First-principles data

As measured, unstrained ZrO2 (P42/nmc) has a volume of 11.16 Å³/atom (diffraction). Within r2SCAN, tetragonal zirconium dioxide ((100)-plane biaxial strain: -1%) is found to have a mean atomic volume of 11 Å³ per atom.

Within r2SCAN, SrYMg6 (Amm2, no. 38) is found to have an ε′(633 nm) of -14 and an imaginary part of the relative permittivity at 633 nm of 12.

Free holes in Ca6PtO8 (Fm-3m, no. 225) was studied in HSE06 + spin-orbit coupling, where its S at carrier concentration 1e+18 cm⁻³ and T = 900 K equals 788 uV/K, its S at carrier concentration 1e+19 cm⁻³ and T = 900 K equals 590 uV/K, its S at carrier concentration 1e+20 cm⁻³ and T = 900 K equals 391 uV/K and its S at carrier concentration 1e+21 cm⁻³ and T = 900 K equals 188 uV/K.

Within r2SCAN, SrAgGa2Al (I-4m2, no. 119) is found to have an average Bader charge of Sr of 1.36 e, an average Bader charge of Ag of -0.60 e, an average Bader charge of Ga of -0.86 e and an average Bader charge of Al of 0.96 e.

Within r2SCAN, SrFeSn3 (I4mm) is found to have a mean Bader atomic volume of strontium of 20.6 Å³, a mean Bader atomic volume of iron of 17.4 Å³ and a mean Bader atomic volume of tin of 30.5 Å³.

Within r²SCAN+U+rVV10, Hg2MnCl6 (C2/m, no. 12) is found to have an average manganese spin moment with its induced spin polarisation included of 5 μ_B.

Within r²SCAN+rVV10, LiPuBr6 (C2/m) is found to have a formation energy per atom of -1.3 eV/atom.

V2MnFeIr2Al2 (P-4m2, no. 115) was studied in r2SCAN, where its magnetic moment equals 0.0 Bohr magnetons per atom.

Within r²SCAN + spin-orbit coupling, free holes in Sr2SeS (R-3m, no. 166) is found to have a maximum power factor per unit relaxation time (PF/τ) at 300 K of 6.1 ×10¹⁰ W/(m K² s), a maximum power factor per unit relaxation time (PF/τ) at 600 K of 19 ×10¹⁰ W/(m K² s) and a maximum power factor per unit relaxation time (PF/τ) at 900 K of 37 ×10¹⁰ W/(m K² s).

Within PET-OMat-S (machine-learned potential), CoNi3 (I4/mmm, no. 139) is found to have a mean atomic volume of 11 Å³ per atom.

Bi2MnPd3O8 (P-1, no. 2) was studied in r²SCAN+U, where its Drude plasma frequency equals 1.98 eV, its root-mean-square Fermi velocity equals 2.67 ×10⁵ m/s, its electrical resistivity times electron MFP equals 39.8 ×10⁻¹⁶ Ω m², its lowest plasma frequency ω_p equals 0.51 eV, its maximum plasma energy ħω_p equals 3.14 eV and its resistivity scaling figure of merit ρλ for the best axis equals 18.8 ×10⁻¹⁶ Ω m².

Within r²SCAN+U, BaPuCl4 (C2/c) is found to have a Pu spin moment magnitude (with SOC) of 5.27 μ_B and a total spin moment (SOC included) of 5.88 μB per formula unit.

Within self-consistent phonons (a learned potential corrected by r²SCAN, on DFT's structure as the potential relaxed it when warm), 2H-GeSi (temperature: 300) is found to have a minimum static SCPH frequency in the supercell at 300 K with a machine-learned potential corrected to r2SCAN of 41 cm⁻¹, a SCPH static frequency of the lowest cell-doubling phonon at 300 K with an r2SCAN-corrected MLIP of 68 cm⁻¹, a static SCPH frequency of the lowest zone-center optical mode at 300 K using an r2SCAN-corrected MLIP of 77 cm⁻¹, a σ^A (300 K, SCPH, r²SCAN-corrected ML potential) of 0.15, a volume at 300 K from SCPH with an r2SCAN-corrected machine-learned potential of 21.43 Å³ per atom and a vibrational free energy F_vib at T = 300 K (SCPH, r²SCAN-corrected ML potential) of 12.1 meV per atom.

Cu2Ga2SO3 (Cm, no. 8) was studied in LDA, where its theoretical VBM–CBM gap equals 0.0 eV.

The (010) surface of MoRuGe4 (P21/m, no. 11) (3.5 Å thick film) was studied in r2SCAN, where its mean nearest-neighbour distance equals 2.492 Å, its film thickness measured between the outermost atomic centers equals 2.054 Å and its min. internuclear distance equals 2.476 Å.

MoAl5 (P-62m, no. 189) was studied in MACE-MPA-0 (machine-learned potential), where its lowest zone-centre optic mode frequency (negative when imaginary) equals 134.8 cm⁻¹.

Within PET-MAD-S 1.6 (machine-learned potential), LiY2Ag (P4/mmm, no. 123) is found to have a lowest zone-centre optic mode frequency (negative when imaginary) of 78.43 cm⁻¹.

C9H10HoNO9 (P-1) was studied in r²SCAN+rVV10, where its N_v at 300 K equals 1.7e+21 cm^-3 and its energy offset between the first and second valence bands equals 0.09 eV.

Experimentally, Be2SiO4 (R-3) has a formation enthalpy of -2149.3 kJ/mol (phenacite, 298 K). Within r2SCAN, phenakite (beryllium silicate) is found to have a formation energy per atom of -3.0 eV/atom.

The (0001) surface of Ba3Al3P5 (R-3c) (ending in 3 Ba over 3 P, from the bulk band edges) was studied in r²SCAN+rVV10, where its surface electron affinity (EA) equals 1.4 eV.

Ba2HgO2Br2 (C2/m, no. 12) (ε_[001] = -1.2%, uniaxial) was studied in r2SCAN, where its E_strain equals 0.518 meV per atom and its σ (uniaxial, tension positive) equals -0.522 GPa.

Within r2SCAN, Ba6Y2W3O18 (R-3m, no. 166) (T = 600 K) is found to have a C_V/V of 2.63 MJ/(m³ K).

The (110) surface of ZrAuIn (F-43m) (6.8 Å film) was studied in r²SCAN+SOC, where its WF equals 4.2 eV.

Within PBEsol, In4B2As3Sb3 (P3m1, no. 156) (cell parameters taken from Ga4B2As3Sb3) is found to have a lowest zone-centre optic mode frequency (negative when imaginary) of -32.85 cm⁻¹.

Within r²SCAN+U and PBEsol+U, Sr3Cr2TiO9 (C2, no. 5) is found to have a maximum longitudinal piezoelectric stress coefficient of 0.27 C/m2, a highest longitudinal piezoelectric charge constant d of 1.1 pC/N, a largest shear piezoelectric modulus d of 2.4 pC/N, an absolute value of the hydrostatic piezoelectric charge coefficient of 0.3 pC/N, a maximum longitudinal piezoelectric voltage coefficient of 1.8 mV m/N and a largest electromechanical coupling k_t² of 0.0 %.

Within r2SCAN, WMo9 (P4/mmm) is found to have a mean Bader atomic volume of tungsten of 16.6 Å³ and a mean Bader atomic volume of molybdenum of 15.6 Å³.

Within r2SCAN, NaLa2GaS5 (Cmc21, no. 36) is found to have an electron effective mass of 0.69 m0.

Within r²SCAN + spin-orbit coupling, free holes in K2Mg(H2P2O7)2·2H2O (P-1, no. 2) (remark: The holes are so heavy that they may hop rather than move in bands, which the calculation assumes) is found to have a maximum power factor per unit relaxation time (PF/τ) at 300 K of 3.0 ×10¹⁰ W/(m K² s), a maximum power factor per unit relaxation time (PF/τ) at 600 K of 2.5 ×10¹⁰ W/(m K² s) and a maximum power factor per unit relaxation time (PF/τ) at 900 K of 2.3 ×10¹⁰ W/(m K² s).

Ba3U2SnS9 (P-3m1) was studied in r²SCAN+rVV10, where its formation energy per atom equals -1.8 eV/atom.

Within HSE06, a substitutional F impurity at the O site complexed with a substitutional Ti impurity at the Mg site in periclase (magnesia) is found to have an E_bind (F_O^{•} + Ti_Mg^{••} ⇌ (F_O-Ti_Mg)^{•••}, energy released on pairing) of -1.21 eV, an E_bind (F_O^{•} + Ti_Mg^{•} ⇌ (F_O-Ti_Mg)^{••}, energy released on pairing) of -0.69 eV, an E_bind (F_O^{•} + Ti_Mg^{×} ⇌ (F_O-Ti_Mg)^{•}, energy released on pairing) of 0.01 eV and an E_bind (F_O^{•} + Ti_Mg^{×} + e⁻ ⇌ (F_O-Ti_Mg)^{×}, energy released on pairing) of 0.32 eV.

Within r2SCAN, AlB2N3 (P3m1, no. 156) is found to have a lowest zone-centre optic mode frequency (negative when imaginary) of 247.2 cm⁻¹, a κ_l,avg (300 K) of 107.7 W m-1 K-1, a lattice thermal conductivity perpendicular to the c axis at 300 K of 118.3 W m-1 K-1 and an isotopically pure lattice thermal conductivity κ_pure at 300 K, averaged over x, y and z of 114.6 W m-1 K-1.

Within r²SCAN+rVV10, a bilayer with Sb2Te2Se on top of antimonene is found to have an interlayer binding energy per unit area of 13.8 meV/Å^2, an interlayer distance d of 3.61 Å and a dipole-induced potential step at the interface of -0.00926 eV.